Computed values

We ran HSE06 on lime (calcia) and found that its formation energy per atom is -3.00 eV per atom. Experimentally, it has a formation enthalpy of -635.5 kJ/mol (298.15 K).
We ran PBEsol on HfPd2In (Fm-3m, no. 225) and found that its formation energy per atom is -0.72 eV per atom.
We ran PET-MAD-S 1.6 (machine-learned potential) on Hf2TiN3 (P-3m1, no. 164) and found that its formation energy per atom is -1.93 eV per atom.
We ran r2SCAN on Ti3Bi (Cmcm, no. 63) and found that its formation energy per atom is -0.15 eV per atom.
We ran HSE06 on Mg15H22F8 (C2/m) and found that its formation energy per atom is -1.10 eV per atom.
When Au2TcI6 (R-3, no. 148) is calculated with r2SCAN+rVV10, the formation energy per atom is -0.09 eV per atom.
We ran r2SCAN on Zr3Nb2Ge3B (P63/mcm, no. 193) and found that its formation energy per atom is -0.86 eV per atom.
We ran PBEsol on FeTa4S8 (P63/mmc, no. 194) and found that its formation energy per atom is -1.13 eV per atom.
We ran r2SCAN on LaB2N3 (P-62m, no. 189) and found that its formation energy per atom is -1.49 eV per atom.
We ran r2SCAN on SrMg6Si4 (R-3c) and found that its formation energy per atom is -0.05 eV per atom.
We ran r2SCAN on Pb2MgTeO6 (R-3) and found that its formation energy per atom is -1.62 eV per atom.
When VFeBi (F-43m, no. 216) is calculated with PBEsol, the formation energy per atom is 0.15 eV per atom.
We ran PET-OMAD-S (machine-learned potential) on K4ZnP2 (R-3m, no. 166) and found that its formation energy per atom is -0.38 eV per atom.
We ran r2SCAN on MgH(BH4) (I212121, no. 24) and found that its formation energy per atom is -0.23 eV per atom.
We ran r2SCAN on Tl2ReI6 (Fm-3m, no. 225) and found that its formation energy per atom is -0.37 eV per atom.
We ran r2SCAN+rVV10 on LiBi (Pnma) and found that its formation energy per atom is -0.36 eV per atom.
We ran r2SCAN on SrMgP2O7 (P21/c) and found that its formation energy per atom is -2.90 eV per atom.
We ran r2SCAN+D4 on TeCl (Cm, no. 8) and found that its formation energy per atom is -0.42 eV per atom.
We ran r2SCAN on Na2TlAgF6 (R3, no. 146) and found that its formation energy per atom is -2.24 eV per atom.
When TaZr2NbN4 (P-6m2, no. 187) is calculated with PBE (remark: doubtful: it includes the strain energy of another functional's geometry), the formation energy per atom is -1.57 eV per atom.
When La2BeN2 (I4/mmm, no. 139) is calculated with r2SCAN+rVV10, the formation energy per atom is -1.27 eV per atom.
We ran r2SCAN+rVV10 on Sm3TiSb5 (P63/mcm, no. 193) and found that its formation energy per atom is -1.07 eV per atom.
We ran PET-OMat-S (machine-learned potential) on SrSi2 (P-3m1) and found that its formation energy per atom is -0.36 eV per atom. When SrSi2 (I41/amd) is measured, the formation enthalpy is -120.9 kJ/mol (298 K, Knudsen effusion mass spectrometry and weight loss).
When Na4Mn3CdAs4 (P-42m, no. 111) is calculated with r2SCAN, the formation energy per atom is -0.61 eV per atom.
We ran PBEsol on Pb3Ge3WO12 (R3, no. 146) and found that its formation energy per atom is -1.64 eV per atom.
We ran r2SCAN+rVV10 on Ba2IrCl (R-3m, no. 166) and found that its formation energy per atom is -1.19 eV per atom.
When platinum monoboride (Cmcm, no. 63) is calculated with r2SCAN, the formation energy per atom is 0.11 eV per atom.
We ran r2SCAN on high-pressure rhombohedral Berthollet's salt and found that its formation energy per atom is -0.80 eV per atom. In the lab, KClO3 (P21/m) shows a formation enthalpy of -397.7 kJ/mol (298.15 K, National Bureau of Standards evaluation of thermochemical measurements).
When niobia (Fmm2, no. 42) (no spin) is calculated with r2SCAN, the formation energy per atom is -2.87 eV per atom. In the lab, Nb2O5 (phase not stated) shows a formation enthalpy of -1940 kJ/mol (298 K).
We ran r2SCAN+U on potassium nickel trichloride (P63/mmc, no. 194) and found that its formation energy per atom is -1.53 eV per atom.
We ran r2SCAN on RbSbTe2 (R-3m, no. 166) and found that its formation energy per atom is -0.61 eV per atom.
When tantalum mononitride (P63/mmc, no. 194) is calculated with PBEsol, the formation energy per atom is -1.12 eV per atom. Measurements on TaN (phase not stated) find a formation enthalpy of -252.3 kJ/mol (298 K).